Calculated properties

Na3MoN3 (space group C2/m) was studied in SCAN, where its density equals 3.25 g/cm^3.
Nb6Si5 (space group Ibam, no. 72) was studied in r2SCAN meta-GGA, where its unscreened free-carrier plasma energy ħω_p equals 2.55 eV, its lowest unscreened intraband plasma energy over electric-field directions equals 2.00 eV, its lowest plasmon energy ħω_pl equals 20.84 eV, its fraction of incident sunlight absorbed by an opaque specimen equals 43 %, its visible light transmittance of a 10 nm film equals 22 % and its width of the hyperbolic region equals 0.00 eV.
chalcopyrite ZnGeP2 (space group I-42d) was studied in revM06, where its computed E_gap equals 3.3 eV. In the lab, it shows a band gap of 2.2 eV (chalcopyrite, 0 K, direct).
Within r2SCAN meta-GGA, a nitrogen atom occupying an oxygen lattice site next to a nitrogen atom occupying an oxygen lattice site in rutile GeO2 is found to have a binding energy for (N_O–N_O)[2+] formed from N_O[0] + N_O[2+] (energy cost of separating the pair) of 2.18 eV, a binding energy for (N_O–N_O)[0] formed from N_O[0] + N_O[0] (energy cost of separating the pair) of -0.01 eV, a binding energy for (N_O–N_O)[1-] formed from N_O[1-] + N_O[0] (energy cost of separating the pair) of 0.12 eV and a binding energy for (N_O–N_O)[2-] formed from N_O[1-] + N_O[1-] (energy cost of separating the pair) of -0.22 eV.
A neutral carbon vacancy in La9In3C2 (space group P-3m1, no. 164) (relative to the pure elements, supercell of 28 atoms) was studied in r2SCAN meta-GGA, where its formation energy E_f equals 1.2 eV.
corundum-type V2O3 (space group R-3c) (+3.38% shear strain between [0001] and [11-20]) was studied in PBEsol+DMFT, where its largest screened d-shell local moment in the paramagnetic phase equals 1.679 μB, its maximum short-time (τ = 0) d-shell moment equals 2.093 μB and its QP mass enhancement equals 4.795.
Within r2SCAN meta-GGA, ZrCoRu2C (space group P4/mmm) is found to have a total magnetic moment per atom of 0.2 μB per atom.
Pd2ZrAl (space group R-3m) was studied in r2SCAN meta-GGA, where its Re(ε) at 633 nm equals 0.91 and its imaginary part of the dielectric function at 633 nm equals 11.
A chemically disordered alloy of (CoxCr1−x)2B (x = 0.25) (space group I4/mcm, no. 140) was studied in r2SCAN meta-GGA, where its enthalpy of formation equals -0.2 eV per atom.
AgAuBi2O4 (space group C2/m, no. 12) was studied in HSE06 hybrid DFT, where its volume per atom equals 18 Å3/atom.
the HfB2–GaN(000-1) interface was studied in r2SCAN meta-GGA, where its interfacial energy equals 0.11 J/m2.
V2WCr2 (space group Cmcm, no. 63) was studied in r2SCAN meta-GGA, where its μ_0M_s equals 0.085 T and its DOS spin polarization at E_F equals -25 %.
ordered BeMg0.5Hg0.5Se2 (space group I-4, no. 82) was studied in DFT (PBEsol), where its harmonic average of the effective mass of holes over crystal directions equals 0.335 mₑ, its Voigt–Reuss–Hill shear modulus equals 27.89 GPa, its Young's modulus E in the Hill approximation equals 72.84 GPa, its single-crystal elastic constant C11 equals 93.00 GPa and its single-crystal elastic constant C12 equals 52.06 GPa.
Hole carriers in ZnWN2 (space group P63mc, no. 186) was studied in HSE06 + SOC, where its thermopower at 600 K for a doping level of 1e+18 cm⁻³ equals 45 μV K⁻¹, its thermopower at 600 K for a doping level of 1e+19 cm⁻³ equals 265 μV K⁻¹ and its thermopower at 600 K for a doping level of 1e+20 cm⁻³ equals 119 μV K⁻¹.
Within r²SCAN+U, BaMgNiF6 (space group P-31c, no. 163) is found to have a barium electric field gradient (V_zz) of -8.75 ×10²¹ V/m², a η of the EFG at Ba of 0.00, a modulus of the barium nuclear quadrupole coupling e²Qq/h of 49.9 MHz, a highest Ba NQR frequency of 25.0 MHz, a magnesium electric field gradient (V_zz) of 0.16 ×10²¹ V/m² and a η of the EFG at Mg of 0.00.
C8H20Br2N2 (space group P21/c, no. 14) was studied in r²SCAN+rVV10, where its elastic constant C46 equals -2.4 GPa.
NaC9H7O7 (space group P-1, no. 2) (under uniaxial strain of -0.5% in the [001] direction) was studied in r²SCAN+D3(BJ), where its volume per atom equals 10 Å3/atom. Measurements on unstrained NaC9H7O7 (P-1) find a volume of 10.08 Å³/atom (296 K, diffraction).
Within r2SCAN meta-GGA, ScRhGe (space group P-62m) is found to have a plasma energy of 4.09 eV, a Fermi velocity v_F (rms) of 5.58 ×10⁵ m/s, a resistivity–mean free path product (ρλ) of 17.9 ×10⁻¹⁶ Ω m², a smallest intraband plasma frequency of 1.57 eV, an ω_p,max of 6.73 eV and a ρλ product along the best axis of 6.91 ×10⁻¹⁶ Ω m².
β-ZrNI was studied in optB86b-vdW, where its volume per atom equals 21 Å3/atom.
Ni7InP2 (space group I4/mmm, no. 139) was studied in r2SCAN meta-GGA, where its elastic constant C11 equals 280 GPa, its elastic constant C12 equals 153 GPa, its elastic constant C13 equals 141 GPa, its elastic constant C33 equals 284 GPa, its elastic constant C44 equals 81.8 GPa and its elastic constant C66 equals 67.9 GPa.
Within r²SCAN+rVV10 with HSE06 band edges, interstitial Sc in Sc2Te3 (space group Fddd) (in the growth that favours it most) (remark: further charges may be stable) is found to have a formation energy (E_F = E_g/2) of 0.01 eV.
Within r²SCAN+rVV10, Cs2NaInBi2 (space group Ibam, no. 72) is found to have a conduction-band effective mass of 0.12 mₑ.
Within r²SCAN + SOC, hole carriers in LaCuOTe (space group P4/nmm, no. 129) is found to have a thermopower at 900 K for a doping level of 1e+18 cm⁻³ of 625 μV K⁻¹, a thermopower at 900 K for a doping level of 1e+19 cm⁻³ of 429 μV K⁻¹, a thermopower at 900 K for a doping level of 1e+20 cm⁻³ of 243 μV K⁻¹ and a thermopower at 900 K for a doping level of 1e+21 cm⁻³ of 104 μV K⁻¹.
Within an optimally tuned hybrid with spin-orbit coupling, double perovskite Ba2MgTeO6 is found to have a computed E_gap of 5.0 eV.